| compound | space group | method | remark | computed minimum direct band gap [eV] | measured |
|---|---|---|---|---|---|
| BaTiSe3 | P4mm | HISS | doubtful | 1.187 | BaTiSe3 (P31c): band gap = 0.2 eV (lowest absorption edge in polarised infrared transmission) |